First-principles data

crystal; space group; system; functional; remark; result; experimental value
Lu3Sc4MgIr8; Pm-3m; -; phonons alone in PBEsol, at 300 K, with spin-orbit coupling; -; "electron-phonon resistivity at 300 K (SOC included) 3.31 uOhm cm; electron mean free path at 300 K including spin-orbit coupling 72.6 nm"; -
tetragonal BePt4Co; P4/mmm; -; r2SCAN; -; "free-carrier plasma frequency 6.80 eV; Fermi-surface rms average of v_F 6.38 ×10⁵ m/s; product of resistivity and mean free path 7.59 ×10⁻¹⁶ Ω m²; lowest plasma frequency ω_p 5.12 eV; largest intraband plasma frequency 7.51 eV; product of resistivity and electron mean free path along the most favourable axis 6.36 ×10⁻¹⁶ Ω m²"; -
orthorhombic ordered SrGe1.5Si0.5; Fmmm; -; r2SCAN; -; "wavelength of the dip in R(λ) 520 nm; reflectance at the dip 40 %"; -
Cd5Te4S; R3m; -; r²SCAN+rVV10; -; bulk modulus B 45 GPa; -
TaPO5; P4/nmm; -; GW (G0W0 from r²SCAN); -; "calculated largest E_g near the Fermi energy 6.097 eV; calculated E_gap (HOMO-LUMO) 6.097 eV"; -
trigonal InBaIO6; P312; -; r²SCAN shifted to the HSE06 gap; -; "energy at which direct absorption first reaches 1 per micrometre 4.89 eV; calculated excess of the optical onset over the energy gap 0.76 eV; energy at which direct absorption first reaches 10 per micrometre 5.27 eV; α_direct at λ = 589 nm 0.00 per μm; ideal solar cell efficiency for a 0.5 μm thick absorber with direct absorption only 0.0 %"; -
B2 RhY (100) surface; -; terminated by a half-occupied layer of Y over Rh; r2SCAN; -; E_surf 1.81 J/m2; -
tetragonal InCd2Pd5 (112) surface; I4/mmm; -; r²SCAN+rVV10; perhaps lowered by a distortion; E_surf 1.65 J/m2; -
zinc-blende GaAs; F-43m; copper dopant on a gallium site next to a magnesium dopant on a gallium site; HSE06; another spin is within 0.1 eV; total magnetic moment in charge state -1 2 Bohr magnetons; -
CaPdGa2Ge; Imm2; -; r2SCAN; -; formation energy -0.60 eV per atom; -
rhombohedral GaPd2Ba; R-3m; -; PBEsol+DMFT; -; "largest long-lived d-shell local moment in the paramagnetic state 0.000 Bohr magnetons; max. d-shell μ_inst 0.599 Bohr magnetons; quasiparticle mass enhancement 1.006"; -
tetragonal In4AuRh5; P4/mmm; -; r2SCAN; -; "reflectivity (450 nm) 48 %; reflectivity (550 nm) 55 %; reflectivity (633 nm) 53 %; reflectivity (650 nm) 53 %"; -
CaCrO3; P4/mbm; -; r²SCAN+U; -; formation energy -2.62 eV per atom; -
orthorhombic ZnTmCsSe3; Cmcm; -; r²SCAN+rVV10 and r²SCAN; -; "position of the strongest infrared absorption band 129 cm-1; maximum IR mode intensity 308 km/mol; total integrated IR intensity 943 km/mol; highest longitudinal-optic (LO) polar mode frequency 249 cm-1"; -
tetragonal BiSr2As2; P4/mbm; -; r²SCAN+rVV10; -; calculated band gap including spin-orbit coupling 0.00 eV; -
tetragonal ZrSnO3; P4mm; +1% [110] uniaxial strain; r2SCAN; -; calculated band gap 1.62 eV; -
LiGaS2; Pna21; at 600 K; r2SCAN; -; "lattice thermal conductivity along the a axis 5.0 W/m-K; b-axis lattice thermal conductivity 4.7 W/m-K; c-axis lattice thermal conductivity 5.8 W/m-K"; -
tetragonal Ru2LaBaO6; P4/mmm; -; PBEsol+DMFT; -; "largest long-lived d-shell local moment in the paramagnetic state 0.784 Bohr magnetons; max. d-shell μ_inst 1.578 Bohr magnetons; quasiparticle mass enhancement 1.896"; -
α-quartz SiO2; P3_221; [1-100], [0001] shear strain component = +6.75%; PBEsol; without LO-TO splitting; highest optical phonon frequency at Γ 1160 cm-1; unstrained SiO2 (P3221): highest zone-centre phonon 1157 cm⁻¹ (1.5 K, infrared reflectivity fit)
orthorhombic Ga3Sr4Si; Pmm2; -; r2SCAN; -; atomic volume 30.3 A^3/atom; -
C4H5N3O5; P-1; at 1 GPa; HISS; doubtful; directionally averaged hole effective mass (harmonic mean) 2.843 m_e; -
tetragonal Al2Sc2YN5; I4/mmm; -; PET-OMat-S (machine-learned potential); -; lowest optical phonon frequency at Γ (imaginary shown as negative) -193.8 cm-1; -
Fm-3m TiC (100)/Fm-3m CoO (100) interface; -; -; r²SCAN+rVV10; this method failed a lab check: work of separation; work of separation 3.08 J/m2; -
rhombohedral Co3MnHf2; R-3m; -; r2SCAN; -; "volume magnetization μ_0M 0.75 T; P(E_F) -21 %"; -
tetragonal Sn4Ag; P4/nbm; -; r2SCAN; -; mean imaginary part of the interband dielectric function from 800 to 2500 nm 67; -
Y4GeTe2S; P2/m; -; r²SCAN+rVV10; -; "5s-projected electron count per Te site in the occupied bands 1.6; occupied Te 5s band centre relative to E_F -12.44 eV; 5p-projected electron count per Te site in the occupied bands 4.6; occupied Te 5p band centre relative to E_F -4.06 eV; 3p-projected electron count per S site in the occupied bands 4.7; occupied S 3p band centre relative to E_F -5.30 eV"; -
Ca3CuIn3Sn2; P-62m; -; r2SCAN; -; "zz component of the Ca electric-field-gradient tensor in its principal axis system -0.97 ×10²¹ V/m²; asymmetry parameter of the electric field gradient at Ca 0.47; size of the Ca NMR quadrupolar coupling C_Q 0.959 MHz; Ca NQR frequency ν_NQR (highest line) 0.201 MHz; zz component of the Cu electric-field-gradient tensor in its principal axis system 0.52 ×10²¹ V/m²; asymmetry parameter of the electric field gradient at Cu 0.00"; -
tetragonal Au4AgSr2Sb3; P-4m2; -; r²SCAN+rVV10; -; "average net Bader charge per Sr atom 1.46 e; average net Bader charge per Ag atom -0.03 e; average net Bader charge per Au atom -0.74 e; average net Bader charge per Sb atom 0.02 e"; -
hexagonal AuGdGe; P6_3mc; -; r2SCAN; -; calculated band gap including spin-orbit coupling 0.00 eV; -
orthorhombic AlCo2ZrSc (101) surface; Imm2; terminated by a half-occupied layer of Al over Zr; r2SCAN; -; work function φ 3.64 eV; -
Sr2Hf3S8; C2/m; -; r²SCAN+rVV10; -; "calculated volume deformation potential of the minimum direct band gap 1.52 eV; bulk modulus B 57.8 GPa"; -
trigonal Zn3HgS3Se; P3m1; -; PET-OMAD-S (machine-learned potential); -; "elastic tensor component C44 22.81 GPa; Hill-averaged Poisson ratio 0.328; aggregate compressional wave velocity V_P 4.284 km s⁻¹; transverse wave speed c_T in a polycrystalline solid 2.169 km s⁻¹; Debye temperature Θ_D from the average sound velocity 260.6 K"; -